First-principles data

Y3PSb2 (No. 12) was studied in HSE06, where its mean atomic volume equals 27 Å^3/atom. Within r2SCAN, MgCdSn2O6 (R3) is found to have a mean atomic volume of 12 Å^3/atom. The (021) surface plane of dysprosium nickel boride DyNiB4 (No. 55) (without spin polarization) was studied in r2SCAN, where its γ_surf equals 2.1 J m-2. Sm2Rh3Ge (R-3m) was studied in r2SCAN, where its n(Ge 4p) per atom summed over filled states equals 2.8 and its occupied Ge 4p band centre relative to EF equals -3.70 eV. Within r2SCAN, La5Ga2 intermetallic (No. 72) is found to have an optical reflectivity R at 450 nm of 64 %, an optical reflectivity R at 550 nm of 66 %, an optical reflectivity R at 633 nm of 64 % and an optical reflectivity R at 650 nm of 64 %. Within SevenNet-0 (machine-learned potential), ordered Hg0.6Zn0.4Se (No. 160) is found to have a softest optical mode frequency at q = 0 (negative if unstable) of 16.58 cm-1. the silver manganese chromium sulfide AgMn3Cr8S16 (No. 160) was studied in r2SCAN, where its DOS(EF) equals 0.26 per eV per atom. Within r2SCAN, K2Cu3Zn(PO4)3F (No. 11) is found to have a net spin moment of 0.0 Bohr magnetons per atom. Li3AlSiO5 (No. 33) was studied in r2SCAN, where its static dielectric constant ε0 equals 6. Within PBEsol, Nowotny–Juza lithium zinc arsenide (P = 3 GPa) is found to have a softest optical mode frequency at q = 0 (negative if unstable) of 198.4 cm-1 and a linear birefringence (e-ray index minus o-ray index) of 0.000. the sodium lead rhodium fluoride Na2PbRhF8 (No. 10) was studied in r2SCAN, where its electron effective mass along a direction 16° from [001] equals 15 mₑ and its conduction-band effective mass 16° off the bc-plane normal equals 25 mₑ. Within PET-OMAD-S (machine-learned potential), IrPtCu2Al2 intermetallic (No. 42) is found to have a softest optical mode frequency at q = 0 (negative if unstable) of -131.8 cm-1. Within r2SCAN, MgV6S12 (P21/m) is found to have a mass density of 3.38 g/cm³, a decomposition energy ΔEd (compound minus competing phases) of 39 meV atom⁻¹, an E_coh of 4.56 eV atom⁻¹ and an electronic DOS g(EF) of 0.24 per eV per atom. Within r2SCAN+rVV10, ruthenium(III) bromide (RuBr3) (No. 193) (remark: metallic, and in good metals electrons carry most of the heat) is found to have a Pugh's ratio B/G of 1.92, a longitudinal wave speed cL of 2.53 km s⁻¹, a transverse acoustic velocity of 1.40 km s⁻¹, a vm of 1.56 km s⁻¹, a Debye temperature (ΘD) of 157 K and a minimum lattice thermal conductivity of 0.34 W/m·K. In the lab, RuBr3 (BiI3-type honeycomb, R-3) shows a Debye temperature of 159 K (powder, calorimetric, relaxation calorimetry). N incorporated on the O sublattice in barium zinc tin oxide BaZn3Sn4O12 (No. 204) was studied in r2SCAN with HSE06 band edges, where its ZPL for capture of a valence-band hole (initial charge state -1) equals 2.14 eV. Within r2SCAN+U, the chromium zirconium tin oxide CrZrSnO6 (No. 102) is found to have a single-axis rms displacement u_rms (Cr, 298 K) of 0.058 Å, a single-axis rms displacement u_rms (Zr, 298 K) of 0.069 Å, a single-axis rms displacement u_rms (Sn, 298 K) of 0.058 Å and a single-axis rms displacement u_rms (O, 298 K) of 0.075 Å. Within r2SCAN + spin-orbit coupling, holes in ZnInGaO4 (Cmcm) is found to have a thermopower at 300 K for a doping level of 1e+18 cm⁻³ of 684 μV K⁻¹, a thermopower at 300 K for a doping level of 1e+19 cm⁻³ of 486 μV K⁻¹, a thermopower at 300 K for a doping level of 1e+20 cm⁻³ of 293 μV K⁻¹ and a thermopower at 300 K for a doping level of 1e+21 cm⁻³ of 126 μV K⁻¹. Within r2SCAN+U+rVV10, the potassium cobalt bromide K2CoBr6 (No. 166) is found to have a ηQ(Br) of 0.04, a Br quadrupolar coupling magnitude of 286 MHz and a highest pure quadrupole resonance frequency of bromine of 143 MHz. the silver telluride Ag3Te2 (No. 113) was studied in r2SCAN+rVV10, where its bulk modulus K equals 50 GPa. Fe5As (C2/m) was studied in r2SCAN + spin-orbit coupling, where its spin part of the magnetisation equals 2.12 T. Within DD-r2SCANH, carbon disulfide (CS2) (No. 64) (P = 0.5 GPa) is found to have a calculated VBM–CBM gap of 5.3 eV. Within r2SCAN, the lanthanum rhodium iridium antimonide La2Rh3IrSb4 (No. 115) is found to have a mean-field transition temperature TMF of 212 K and a Weiss temperature θW of 208 K. Mg on Sb's site in Mg4Sb2O9 (P-3c1) was studied in HSE06, where its triple acceptor level (3-/2-) above Ev equals 2.90 eV and its triple acceptor level (3-/2-) below Ec equals 1.93 eV. Within OFR2, Ag5Ga intermetallic (No. 12) is found to have an enthalpy of formation of 0.0 eV atom⁻¹.